Calculated properties

Compound & Space group & System & Method & Remark & Result & measured \\
\hline
cubic IrNbTaTi & F-43m & - & r²SCAN & - & N(E_F) with SOC 0.68 per eV per atom; cohesive energy per atom with spin-orbit coupling (SOC) 6.76 eV atom⁻¹ & - \\
monoclinic Mo2ScN3 & Cm & - & r²SCAN & - & ΔH_f -1.08 eV atom⁻¹ & - \\
trigonal VWSTe3 & P3m1 & with the lattice vectors of WMoSTe3 & PBEsol+DMFT & - & largest long-lived d-shell local moment in the paramagnetic state 0.774 μ_B; maximum instantaneous local moment of a d shell 2.011 μ_B; m*/m_band 1.649 & - \\
rhombohedral Zn16AuY2 & R3m & - & r²SCAN & - & mean atoms-in-molecules (AIM) charge on Y 1.64 e; mean atoms-in-molecules (AIM) charge on Au -1.00 e; mean atoms-in-molecules (AIM) charge on Zn -0.14 e & - \\
orthorhombic IrRhCrMo & Pmmm & - & r²SCAN+SOC & - & anisotropy constant K 4.61 MJ/m³; magneto-crystalline anisotropy energy E_MCA 1.6 meV per magnetic atom; μ₀H_K 35 T; magnetic hardness parameter κ 7.32; BH_max limit 22 kJ/m³; spin magnetization 0.33 T & - \\
Y5Ge2Bi & I4/mcm & - & r²SCAN & - & electron count per formula unit in the interstitial region 0.32 & - \\
Al4GeS4 & Pa-3 & - & r²SCAN & - & total magnetic moment per atom 0.00 μ_B/atom & - \\
tetragonal BiLaO2Te & I4mm & at 300 kelvin & r²SCAN & - & ω at 50% κ_ph accumulation (100 nm grains) 62 cm^-1; ω at 90% κ_ph accumulation (100 nm grains) 343 cm^-1 & - \\
a-GeTeSe (atomic ratio Ge:Te:Se = 19:37:44) & - & - & r²SCAN+rVV10 & a learned potential made the glass & ρ 4.843 g cm⁻³; modulus of elasticity 16.876 GPa; mean coordination 2.433; mean bond distance 2.519 Å; formation energy per atom -0.062 eV atom⁻¹ & - \\
monoclinic CdCu2GeTe2S2 & C2 & at 300 kelvin & r²SCAN & - & κ_lat (a axis) 3.7 W/m-K; lattice thermal conductivity κ_l in the b direction 3.8 W/m-K; lattice part of the thermal conductivity along c 3.8 W/m-K & - \\
monoclinic V2Te2O9 & P21/c & - & r²SCAN & - & band gap pressure coefficient -24.8 meV/GPa; computed band gap volume deformation potential 0.83 eV; computed logarithmic volume derivative of the minimum direct bandgap 0.76 eV; modulus of hydrostatic compression 33.6 GPa & - \\
orthorhombic AgYSe2 & P212121 & CB electrons & HSE06+SOC & - & thermoelectric power at 600 K and a carrier density of 1e+18 cm⁻³ -642 μV/K; thermoelectric power at 600 K and a carrier density of 1e+19 cm⁻³ -444 μV/K; thermoelectric power at 600 K and a carrier density of 1e+20 cm⁻³ -251 μV/K; thermoelectric power at 600 K and a carrier density of 1e+21 cm⁻³ -95 μV/K & - \\
cubic Ir4Er3Ge13 & Pm-3n & Ir-193 Moessbauer spectrometry & r²SCAN & - & Ir isomer shift relative to Ir metal -0.05 mm/s & - \\
Co2ZrSi & Cmcm & - & r²SCAN & - & closest Co–Si contact distance 2.33 Å; closest Zr–Si contact distance 2.75 Å & - \\
B2 CoAl & Pm-3m & - & AM05 & - & N(E) within ~0.2 eV of E_F 0.490 states/eV per atom; mean carrier speed at the Fermi energy 3.125 10⁵ m/s & - \\
ScTiN2 & P4/nmm & - & r²SCAN & - & volume 10.4 Å3/atom & - \\
monoclinic In5Ni2Nb4 & P2/m & - & r²SCAN & - & imaginary part of the interband dielectric function at 0.5 eV 56; imaginary part of the interband dielectric function at 0.75 eV 42; imaginary part of the interband dielectric function at 1 eV 34; imaginary part of the interband dielectric function at 1.25 eV 34; imaginary part of the interband dielectric function at 1.5 eV 31; imaginary part of the interband dielectric function at 2 eV 24 & - \\
orthorhombic CaLuO4B & Pnma & at 600 kelvin & r²SCAN & - & median phonon group velocity (heat-carrying modes, κ_max direction) 2.4 km s⁻¹; median relaxation time of heat-carrying phonons along the highest-κ direction 1.2 ps & - \\
NaCuHf2Se5 & Cmcm & - & r²SCAN & - & E(VB) − E(VB−1) 0.21 eV & - \\
Sr2RhRuO6 & R-3 & at 300 K & r²SCAN & - & ω at 50% κ_ph accumulation (100 nm grains) 127 cm^-1; ω at 90% κ_ph accumulation (100 nm grains) 562 cm^-1 & - \\
AgCo3(HPO4)2(PO4) & C2/c & - & r²SCAN+U & - & volume 10.3 Å3/atom & volume = 10.46 Å³/atom (293 K, diffraction) \\
rhombohedral In2Au4CaSr & R-3m & - & r²SCAN & - & spectral extent of optical hyperbolicity 0.00 eV; ⟨ε_2^inter⟩ (800–2500 nm) 23 & - \\
monoclinic C14H8N6Ni2 & C2/c & - & HSE06 & - & computed smallest direct band-gap energy E_g,dir 3.90 eV & - \\
triclinic SrH4P2O6 & P-1 & - & r²SCAN+rVV10 & - & computed logarithmic volume derivative of the minimum direct bandgap -0.69 eV; modulus of hydrostatic compression 28.3 GPa & - \\
orthorhombic barium vanadium trisulfide & Cmc21 & - & r²SCAN & - & m_h* along c 3.0 m_e; b-axis hole effective mass 5.5 m_e; effective mass of holes in the a direction 15 m_e & - \\
monoclinic PbK2Cl4F2 & C2/m & - & r²SCAN+rVV10 & - & computed band gap 2.16 eV & - \\
monoclinic AsS2 (2 1 -2) surface & P21 & 2 S termination above half a layer of As4S6, S, AsS (out of AsS2) and AsS, from the bulk band edges & r²SCAN+rVV10 & - & conduction band minimum below the vacuum level 4.34 eV & - \\
Ag3VSe3S & R3m & - & r²SCAN+rVV10 & - & Ag-projected ⟨ω_ph⟩ 91 cm^-1; V-projected ⟨ω_ph⟩ 270 cm^-1; Se-projected ⟨ω_ph⟩ 154 cm^-1; S-projected ⟨ω_ph⟩ 268 cm^-1 & - \\
Y7Ni2Zn & P4/mbm & - & r²SCAN & - & ΔH_f -0.23 eV atom⁻¹ & - \\
monoclinic arsenic(III) selenide & C2/m & at a pressure of 3 GPa & rev-vdW-DF2 & doubtful: the gap is so narrow that the bands may be inverted & effective mass of electrons 0.17 m_e & As2Se3 (phase not stated) at ambient pressure: electron mass = 0.36 m_e \\
hexagonal In3PtIr2Y3 & P-62m & - & r²SCAN & - & V_zz at the Y nucleus -3.59 ×10²¹ V/m²; asymmetry parameter of the electric field gradient at Y 0.83; V_zz at the In nucleus 2.69 ×10²¹ V/m²; asymmetry parameter of the electric field gradient at In 0.74; In quadrupolar coupling constant C_Q (absolute value) 50.2 MHz; highest pure quadrupole resonance frequency of indium 7.98 MHz & - \\
monoclinic Fe2PO4Cl & C2/c & - & r²SCAN+U & - & Cl 3p electron count per atom (filled states) 5.6; occupied Cl 3p band centre relative to the VBM -3.52 eV & - \\